Compound, Symmetry, System, Method, Result, measured
perovskite SrIrO3, "Pnma, No. 62", "(0 1 0) surface, SrO-terminated, with O beneath", DFT (r2SCAN), electron work function 2.24 eV, "SrIrO3 (orthorhombic perovskite, Pnma): work function = 5.3 eV (film, XPS secondary electron cut-off)"
elemental gadolinium (Gd), "Cmme, No. 67", -, DFT (r2SCAN), reflectance at 450 nm 48 %; reflectance at 550 nm 54 %; reflectance at 633 nm 57 %; reflectance at 650 nm 57 %, -